TlAgS (Pnma): calculated and measured properties

Formation energy: calculated: DFT (PBE) -0.215 eV/atom; r²SCAN+rVV10 -0.278 eV/atom; HSE06+D3 -0.24 eV/atom; optB86b-vdW -0.222 eV/atom; HSE06 hybrid DFT -0.256 eV/atom; r2SCAN meta-GGA -0.29 eV/atom | expt.: -72.91 kJ/mol, or -0.2519 eV/atom (formation enthalpy, 298 K, EMF)
Entropy at 300 K: calculated: PET-OMAD-S (machine-learned potential) 152.1 J/(K mol AgTlS); DFT (PBEsol) 151.6 J/(K mol AgTlS); r2SCAN meta-GGA 154.3 J/(K mol AgTlS) | expt.: 136.7 J/(mol K) (standard entropy, 298 K, EMF)